First-principles data

GLLB-SC gives antifluorite Li2S (+1.2% biaxial strain parallel to (111)) a mean electron effective mass of 0.43 electron masses.
r2SCAN+D3(BJ) predicts that a 2D sheet of Hf2 S6 Ti1 [C2/m] (thickness 1 layer) has a cleavage energy of 0.35 J/m².
LDA predicts that Ag1 Cu1 Ru1 [P3m1] has a formation energy of 0.36 eV per atom.
an optimally tuned hybrid with spin-orbit coupling gives Cl6 Kr1 Ta1 Tl1 [F-43m] a computed band gap of 5.18 eV.
revPBE gives hcp Ag [P63/mmc] (ε = +3% along [1-100], all other strain components zero) a computed band gap of 0.00 eV. As measured, unstrained Ag (Fm-3m) has a band gap of 0 eV (a metal, no gap).
PET-OMat-S (machine-learned potential) predicts that B2 TiRu [Pm-3m] has a volume of 14.6 Å³ per atom. Experiment gives it a volume of 14.47 Å³/atom (diffraction).
PBEsol gives B3 ZnO (+2.4% biaxial strain parallel to (001)) (remark: without LO-TO splitting) a highest zone-center phonon frequency of 386 cm⁻¹. In experiments on unstrained ZnO (P63mc), the highest zone-centre phonon is 551.7 cm⁻¹ (single crystal, 10 K, inelastic neutron scattering).
r2SCAN predicts that Li2Ni3F12 [P-1] has a density of 3.84 g/cm³, an energy above competing phases of 30 meV/atom and a cohesive energy of 3.81 eV/atom.
PBEsol gives a neutral vacancy on the Y sublattice in In2 N3 Y1 [P-3m1] (supercell of 24 atoms) (remark: doubtful: the moment doesn't fit the electron count, so bands are partly filled on this k-mesh) a net spin moment of the cell of 2.82 μB and a largest spin moment on one atom of 0.261 μB.
r2SCAN gives NaBa2WO5(OH) [Cm] a density of 6.35 g/cm³ and a cohesive energy of 5.51 eV/atom.
PBEsol predicts that ScAl2N3 [I-4m2] has a density of 3.344 g/cm³, a mean distance to the nearest neighbour of 1.942 Å, a lattice constant a of 3.200 Å, a lattice constant c of 13.67 Å and a mean distance from the Sc site to its 4 nearest neighbours of 2.061 Å.
PBE gives Al3 B1 Ta3 W2 [P63/mcm] a volume of 15.2 Å³ per atom.
PBE predicts that Cl4 Pd1 Rb2 [P4/mmm] has a lowest optical phonon at the zone centre (negative if imaginary) of 60.69 cm⁻¹.
PET-OMAD-S (machine-learned potential) gives Pb4 S3 Se1 [Pm-3m] a shear modulus (Hill average) of 24.62 GPa, a Young's modulus (Hill average) of 63.99 GPa, a highest zone-centre vibration of the computed cell of 100.5 cm⁻¹, an energy of mixing from PbSe and PbS in the Fm-3m structure of 8.498 meV/atom, a Poisson's ratio (Hill average) of 0.300 and a longitudinal speed of sound in a polycrystal of 3.304 km/s.
PBEsol predicts that Mg1 O2 Zn1 [R3m] (ε = +2.25% along [11-20], all other strain components zero) has a computed smallest direct gap of 1.548 eV. Experiment gives Mg1 O2 Zn1 (alloy, P63mc) a band gap of 4.5 eV (film).
HSE06@PBE gives 2H-AlP a computed band gap of 2.68 eV. Measurements on AlP (zincblende, F-43m) find a band gap of 2.45 eV (298 K, indirect).
VASP (LDA) predicts that a heavily phosphorus-doped surface layer (4×10²⁰ cm⁻³, initially 32 nm deep) in silicon with 4×10¹⁸ cm⁻³ background indium after 0.001 s of diffusion at 1250 °C has a drive-in of 4.36 nm, a sheet resistance of 153 Ω/sq, a slope at the junction of 0.861 nm/decade and an active dopant at the surface of 35.4 10¹⁹ cm⁻³.
r2SCAN+D3(BJ) gives a 2D sheet of In2 S1 Se1 [R3m] (2L) a cleavage energy of 0.27 J/m².
strained cells' levels (r2SCAN, without spin-orbit coupling) predicts that bromellite (BeO) (temperature: 300, bands: hse06, carriers: holes, doping: 19) has a holes' deformation potential of 2.4 eV.
HSE06 predicts that Hf1 Se4 Zr1 [P2/m] has a computed least direct gap of 1.22 eV.
PBEsol predicts that Cu1 In2 [I4/mcm] (lattice parameters set to AgIn2 values) has a density of states within about 0.2 eV of the Fermi level of 0.404 states/eV per atom, a Drude plasma energy (mean over directions) of 8.299 eV, a Drude plasma energy (in the basal plane) of 8.386 eV, a Drude plasma energy (along c) of 8.121 eV, a resistivity times mean free path, ρλ (mean over directions) of 8.714 10⁻¹⁶ Ω m² and a resistivity times mean free path, ρλ (in the basal plane) of 8.598 10⁻¹⁶ Ω m².
at 0 K, r2SCAN predicts that Cd1 O8 Ti2 Zn3 [C2] has a largest clamped Pockels coefficient r of 13.55 pm/V, a clamped n³r in the best direction of 140.7 pm/V and a largest clamped n³r over the permittivity along the field of 5.77 pm/V.
r2SCAN gives rocksalt YAs [Fm-3m] (-1.5% biaxial strain parallel to (001)) (remark: doubtful) a resistivity from phonons at 300 K (in the basal plane) of 27.57 μΩ cm, a resistivity from phonons at 300 K (along c) of 31.33 μΩ cm, an electron-phonon coupling constant λ of 0.088 and an electrons' mean free path at 300 K of 33.22 nm.
r2SCAN+rVV10 predicts that RaMn2As2 [I4/mmm] has a formation energy of -0.95 eV per atom.